Simulation summary

- WNi3 [P63/mmc]: DFT-HSE06 (remark: doubtful: it includes the strain energy of another functional's geometry) energy relative to the I4/mmm phase 64.00 meV atom⁻¹
- SrAg2O4 [I41/a], at 300 K: DFT-r2SCAN lattice thermal conductivity 14 W m-1 K-1, lattice thermal conductivity without isotope scattering 14 W m-1 K-1, lattice thermal conductivity κ_L for 100 nm grains 7.7 W m-1 K-1, lattice thermal diffusivity 5.8 mm²/s, isochoric volumetric heat capacity 2.41 MJ/(m³ K), anharmonic phonon linewidth as a percentage of phonon frequency (weighted by heat capacity) 1.2
- BaMn2Ge2 [No. 139]: DFT-r2SCAN computed bandgap energy 0.00 eV
- MnGaF5·2H2O [No. 74]: r2SCAN+U r.m.s. amplitude of vibration of fluorine parallel to the a axis at 298 K 0.107 angstrom, √⟨u_b²⟩ of F at 298 K 0.129 angstrom, rms vibrational amplitude of fluorine in the c direction at 298 K 0.134 angstrom
- Zr2TiGa2 [Immm]: DFT-r2SCAN per-atom electron population of the occupied Zr(4d) states 3.0, normalized first moment of the occupied Zr 4d projected density of states about E_F -1.41 eV, per-atom electron population of the occupied Ti(3d) states 2.8, normalized first moment of the occupied Ti 3d projected density of states about E_F -1.29 eV, per-atom electron population of the occupied Ga(4s) states 1.1, normalized first moment of the occupied Ga 4s projected density of states about E_F -6.68 eV
- RbIn5S8 [C2/m], In on S's site, site 4i at 0.26 0 0.35, in the growth that favours it most: r2SCAN with HSE06 band edges (remark: further charges may be stable) E_f(q = +3, E_F = E_VBM) -2.84 eV, E_f(q = +2, E_F = E_VBM) -1.11 eV, E_f(q = +1, E_F = E_VBM) 0.30 eV, E_f(q = -1, E_F = E_VBM) 4.79 eV, E_f(q = -2, E_F = E_VBM) 7.04 eV, E_f(q = -3, E_F = E_VBM) 9.29 eV
- LaCuBr4 [No. 15]: r2SCAN+rVV10 n-type DOS effective mass 36 mₑ, effective density of states for electrons at T = 300 K 5.5e+21 cm⁻³, CB1–CB2 separation 0.00 eV, hole eff. mass 2.1 mₑ, hole density-of-states effective mass 1.9 mₑ, N_V (300 K) 6.5e+19 cm⁻³
- MgHfS2 [No. 194]: r2SCAN+rVV10 computed bandgap energy 0.55 eV
- MoBr3 [No. 193]: r2SCAN+U+rVV10 per-atom electron population of the occupied Mo(4d) states 4.7, normalized first moment of the occupied Mo 4d projected density of states about the VBM -2.49 eV, per-atom electron population of the occupied Br(4p) states 5.3, normalized first moment of the occupied Br 4p projected density of states about the VBM -1.95 eV
- Ti3Nb3Pt2 [No. 25]: DFT-PBEsol minimum optical phonon frequency ω_min at the Γ point (imaginary modes negative) 105.4 1/cm, λ_ep 0.291, electronic mean free path ℓ at 300 K 5.851 nm
- Na2LuMoO4(PO4) [No. 73], Mo_Lu, in the growth that favours it most: r2SCAN with HSE06 band edges formation energy with the Fermi level at midgap 0.82 eV
- ScCo4In [No. 216]: DFT-r2SCAN small-sphere absorption in water over the 400–700 nm range 15 μm²/μm³, small-sphere absorption in water over the 700–1350 nm range 5.4 μm²/μm³
- Y4BiN3 [No. 194]: DFT-r2SCAN PDOS(E_F) of yttrium 4d orbitals per eV per atom of Y 0.39, PDOS(E_F) of bismuth 6s orbitals per eV per atom of Bi 0.012, PDOS(E_F) of bismuth 6p orbitals per eV per atom of Bi 0.43, PDOS(E_F) of nitrogen 2p orbitals per eV per atom of N 0.043
- ScTiCu4ZnAl [No. 123]: DFT-r2SCAN color coordinate L* 71, CIELAB a* (+ red, − green) 5, b* value 5, CIELAB chroma C* 7
- Cs4RbCuO2Te [No. 123]: DFT-PBEsol (remark: doubtful) directionally averaged hole effective mass (harmonic mean) 2.099 mₑ
- La4Cu3Bi8 [No. 111]: DFT-r2SCAN G 29 GPa, tensile modulus 75 GPa
- LaVO4 [P4/nbm]: DFT-r2SCAN lanthanum phonon band centre 129 1/cm, vanadium phonon band centre 401 1/cm, oxygen phonon band centre 416 1/cm
- TeSe [No. 1]: r2SCAN+SOC (remark: The undoped crystal's own electrons and holes change the coefficient by 10 μV/K or more up to 10¹⁸ per cm³ at 600 K and up to 10¹⁹ at 900 K, and the second set's often at heavier doping and lower temperature too. Those values hang on the gap, and on giving electrons and holes the same relaxation time. r2SCAN usually makes a gap too narrow. HSE06 gives these bands a gap of 0.86 eV) thermopower S at 300 K (undoped, direction of third-highest electrical conductivity) -375 μV/K
- K2TlCrCl8 [No. 10]: r2SCAN+U+rVV10 convex hull distance ΔE_hull 78 meV atom⁻¹, D_calc 3.10 g/cm^3, formation energy E_f calculated with spin–orbit coupling (SOC) -1.452 eV atom⁻¹
- La2CuAu2 [No. 12]: DFT-r2SCAN free-carrier plasma energy without interband screening 3.33 eV, smallest eigenvalue of the unscreened plasma frequency tensor 2.89 eV, lowest bulk plasmon energy 11.52 eV, localised surface plasmon Q factor (−ε_1/ε_2) for 633 nm light 0.75, solar energy absorption of an opaque layer 37 %, fraction of daylight transmitted by a 10-nm-thick film 41 %
- Cs2NiH4 [No. 139]: DFT-r2SCAN ΔE(VB1–VB2) 0.24 eV
- amorphous 85TiO2·15HfO2: r2SCAN+rVV10 (remark: a learned potential made the glass) material density 4.767 g/cm^3, tensile modulus 122.628 GPa, average coordination number of the cations 5.712, average distance between bonded atoms 1.968 angstrom, formation energy per atom (E_form) -3.363 eV atom⁻¹
- CuSiF6·4H2O [No. 14]: r2SCAN+rVV10 cell volume per atom 8.4 Å³ per atom; vs measured: volume 8.87 Å³/atom (296 K, diffraction)
- MnTiO3 [R-3c]: r2SCAN+U magnetization M 0.00 μB/atom